First-principles data

Within PBEsol+DMFT, Y5ScIr3Pd3 (space group Imm2) is found to have a Sommerfeld parameter γ of 14.53 mJ/(mol K²). Within a learned potential, harmonic, on a structure that the potential relaxed and DFT didn't, CuCOPF6 (space group P213) is found to have an ω_upper/ω_lower of the lowest phonon gap (MLIP, 1 if none) of 1.32, an E_ZP (ML potential) of 79.0 meV atom⁻¹ and a S_vib (298 K, MLIP) of 253 J/(mol K). Within r2SCAN+rVV10, Yb2BaSe4 (space group Pnma) is found to have an E above hull of 5 meV atom⁻¹, an energy of cohesion of 4.57 eV atom⁻¹, a DOS at E_F of 0.94 per eV per atom, a γ_bare of 15.54 mJ/(mol K²), a density of 6.77 g/cm^3 and a heat of formation with spin-orbit effects included of -2.094 eV atom⁻¹. As measured, it has a density of 6.86 g/cm³ (CaFe2O4 type, X-ray). Within PET-OMAD-S (machine-learned potential), Ga3InP2As2 (space group P-4m2) is found to have a lowest Γ-point phonon frequency excluding acoustic modes (imaginary reported as negative) of 48.83 cm⁻¹, an average linear thermal expansion coefficient at 300 K of 5.344 ×10⁻⁶ K⁻¹, a thermodynamic Grüneisen parameter γ_th at 300 K of 0.642, a C_P(T = 300 K) of 183.44 J/(mol K) and a third-law entropy at 298.15 K of 256.24 J/(mol K). Within r2SCAN, cubic CdTe is found to have an average linear thermal expansion coefficient at 300 K of 5.856 ×10⁻⁶ K⁻¹, a thermodynamic Grüneisen parameter γ_th at 300 K of 0.620, a C_P(T = 300 K) of 48.90 J/(mol K) and a third-law entropy at 298.15 K of 95.20 J/(mol K). In the lab, it shows a linear thermal expansion coefficient of 4.7 10⁻⁶/K (300 K, handbook value), a Grüneisen parameter of 0.52 (high-temperature value, thermal expansion), a heat capacity of 49.2 J/(mol K) (cubic, 300 K) and a standard entropy of 100 J/(mol K) (single crystal, 298 K). Within r2SCAN, Al3NiLa (space group Pnma) is found to have an E above hull of 37 meV atom⁻¹, an energy of cohesion of 4.45 eV atom⁻¹, a DOS at E_F of 0.50 per eV per atom, a γ_bare of 5.85 mJ/(mol K²) and a density of 4.94 g/cm^3. Within PBEsol+DMFT, AuPd3 (space group I4/mmm) (-2.25% biaxial strain in the (100) plane, other dimensions held) is found to have a Sommerfeld parameter γ of 15.400 mJ/(mol K²). a-Hf26.5Sr10.3O63.2 was studied in r2SCAN+rVV10 (remark: a learned potential made the glass), where its S_vib at T = 300 K equals 2.69 k_B per atom and its zero-point vibrational energy (ZPVE) equals 62.3 meV atom⁻¹. Within r2SCAN+rVV10, Nb2PtSe2S4 (space group C2/m) is found to have a lattice vibrational entropy at 50 K of 25.2 J/(mol K), a lattice vibrational entropy at 100 K of 77.4 J/(mol K), a lattice vibrational entropy at 200 K of 179.1 J/(mol K), a lattice vibrational entropy at 298 K of 254.7 J/(mol K), a lattice vibrational entropy at 600 K of 402.3 J/(mol K) and a lattice vibrational entropy at 1000 K of 515.7 J/(mol K). CaPtSn3 (space group I4mm) was studied in r2SCAN, where its E above hull equals 86 meV atom⁻¹, its energy of cohesion equals 4.05 eV atom⁻¹, its DOS at E_F equals 0.28 per eV per atom, its γ_bare equals 3.30 mJ/(mol K²), its density equals 7.68 g/cm^3 and its heat of formation with spin-orbit effects included equals -0.529 eV atom⁻¹. AlPd3Mg2 (space group P-3m1) was studied in r2SCAN, where its E above hull equals 1 meV atom⁻¹, its energy of cohesion equals 4.02 eV atom⁻¹, its DOS at E_F equals 0.36 per eV per atom, its γ_bare equals 5.10 mJ/(mol K²) and its density equals 7.24 g/cm^3. Within r2SCAN, GaNi3Sc2 (space group P63/mmc) is found to have an E above hull of 0.0 meV atom⁻¹, an energy of cohesion of 4.74 eV atom⁻¹, a DOS at E_F of 0.63 per eV per atom, a γ_bare of 8.94 mJ/(mol K²) and a density of 6.57 g/cm^3. ZnCdMg2S4 (space group I-42m) was studied in r2SCAN, where its lattice vibrational entropy at 50 K equals 25.6 J/(mol K), its lattice vibrational entropy at 100 K equals 73.6 J/(mol K), its lattice vibrational entropy at 200 K equals 164.0 J/(mol K), its lattice vibrational entropy at 298 K equals 231.2 J/(mol K), its lattice vibrational entropy at 600 K equals 362.4 J/(mol K) and its lattice vibrational entropy at 1000 K equals 462.4 J/(mol K). The (010) surface of CaNi2P4 (space group Fddd) (4.6 Å film) was studied in PBEsol+DMFT, where its Sommerfeld parameter γ equals 6.468 mJ/(mol K²). Within PBEsol+DMFT, SnNbS2Se2 (space group C2/m) (+4.5% shear strain between [010] and [001]) is found to have a Sommerfeld parameter γ of 7.932 mJ/(mol K²). PtFe2Cr (space group I-4m2) was studied in r2SCAN, where its E above hull equals 88 meV atom⁻¹, its energy of cohesion equals 4.78 eV atom⁻¹, its DOS at E_F equals 0.76 per eV per atom, its γ_bare equals 7.16 mJ/(mol K²), its density equals 11.25 g/cm^3 and its heat of formation with spin-orbit effects included equals -0.155 eV atom⁻¹. AlLaBaO4 (space group P212121) was studied in r2SCAN, quasi-harmonic to first order, at constant pressure, with the electrons' part, if any, where its heat capacity at constant pressure at 300 K (r2SCAN) equals 141.4 J/(mol K). Ru3La5Ge2 (space group I213) was studied in r2SCAN, where its E above hull equals 9 meV atom⁻¹, its energy of cohesion equals 5.21 eV atom⁻¹, its DOS at E_F equals 0.97 per eV per atom, its γ_bare equals 22.8 mJ/(mol K²) and its density equals 7.85 g/cm^3. Within r2SCAN, Sn2Au2Ba (space group I4/mmm) is found to have an E above hull of 46 meV atom⁻¹, an energy of cohesion of 3.68 eV atom⁻¹, a DOS at E_F of 0.41 per eV per atom, a γ_bare of 4.85 mJ/(mol K²), a density of 9.63 g/cm^3 and a heat of formation with spin-orbit effects included of -0.604 eV atom⁻¹. AlZr2C (space group R-3m) was studied in r2SCAN, where its E above hull equals 74 meV atom⁻¹, its energy of cohesion equals 6.36 eV atom⁻¹, its DOS at E_F equals 0.30 per eV per atom, its γ_bare equals 2.80 mJ/(mol K²) and its density equals 5.31 g/cm^3. Experiment gives AlZr2C (P63/mmc) a density of 5.3 g/cm³ (theoretical density from lattice parameters). Cr3WTi2C6 (space group C2/m) was studied in PBEsol+DMFT, where its Sommerfeld parameter γ equals 46.45 mJ/(mol K²). Within r2SCAN, Mg2BaGe2 (space group I4/mmm) is found to have an isochoric molar heat capacity at 50 K of 41.0 J/(mol K), an isochoric molar heat capacity at 100 K of 83.0 J/(mol K), an isochoric molar heat capacity at 200 K of 111.0 J/(mol K), an isochoric molar heat capacity at 298 K of 118.0 J/(mol K), an isochoric molar heat capacity at 600 K of 123.0 J/(mol K) and an isochoric molar heat capacity at 1000 K of 124.0 J/(mol K). Fe2MgY2 (space group P4/mbm) was studied in r2SCAN, where its E above hull equals 114 meV atom⁻¹, its energy of cohesion equals 3.80 eV atom⁻¹, its DOS at E_F equals 0.56 per eV per atom, its γ_bare equals 6.55 mJ/(mol K²) and its density equals 4.76 g/cm^3. Within r2SCAN+rVV10, Zn3CdTe4 (space group P-43m) is found to have a mean atomic volume V_at (T = 300 K) of 29.91 A^3/atom, a mass density at 300 K of 5.68 g/cm^3, a bulk modulus K_0 in the static approximation of 50 GPa, a bulk modulus at 0 K of 49 GPa, a bulk modulus at 300 K of 48 GPa and a constant-pressure heat capacity at 300 K of 194.4 J/(mol K). Within r2SCAN, SnNa3Si3O9F (space group C2/m) is found to have a lattice vibrational entropy at 50 K of 20 J/(mol K), a lattice vibrational entropy at 100 K of 76 J/(mol K), a lattice vibrational entropy at 200 K of 202 J/(mol K), a lattice vibrational entropy at 298 K of 308 J/(mol K), a lattice vibrational entropy at 600 K of 546 J/(mol K) and a lattice vibrational entropy at 1000 K of 746 J/(mol K). RhIr2Cr (space group Ama2) was studied in PBEsol+DMFT, where its Sommerfeld parameter γ equals 13.768 mJ/(mol K²). Pd5Mg (space group Cmmm) was studied in PBEsol+DMFT, where its Sommerfeld parameter γ equals 10.632 mJ/(mol K²). Within r2SCAN+rVV10, AuTeO4 (space group Cmmm) is found to have an E above hull of 189 meV atom⁻¹, an energy of cohesion of 3.49 eV atom⁻¹, a DOS at E_F of 0.37 per eV per atom, a γ_bare of 5.22 mJ/(mol K²), a density of 7.64 g/cm^3 and a heat of formation with spin-orbit effects included of -0.528 eV atom⁻¹. Nb2MnBa3O9 (space group P-3m1) was studied in r2SCAN+U, where its lattice vibrational entropy at 50 K equals 30 J/(mol K), its lattice vibrational entropy at 100 K equals 106 J/(mol K), its lattice vibrational entropy at 200 K equals 253 J/(mol K), its lattice vibrational entropy at 298 K equals 369 J/(mol K), its lattice vibrational entropy at 600 K equals 603 J/(mol K) and its lattice vibrational entropy at 1000 K equals 788 J/(mol K). IrRh5La8 (space group I-4) was studied in r2SCAN, where its E above hull equals 5 meV atom⁻¹, its energy of cohesion equals 5.44 eV atom⁻¹, its DOS at E_F equals 0.71 per eV per atom, its γ_bare equals 23.5 mJ/(mol K²), its density equals 8.30 g/cm^3 and its heat of formation with spin-orbit effects included equals -0.733 eV atom⁻¹. SiGe (space group P-6m2) was studied in r2SCAN, where its third-law entropy at 298.15 K equals 49.52 J/(mol K). Within r2SCAN, Ru5MoSc4 (space group P4/mmm) is found to have an E above hull of 58 meV atom⁻¹, an energy of cohesion of 5.79 eV atom⁻¹, a DOS at E_F of 0.54 per eV per atom, a γ_bare of 12.6 mJ/(mol K²) and a density of 8.13 g/cm^3.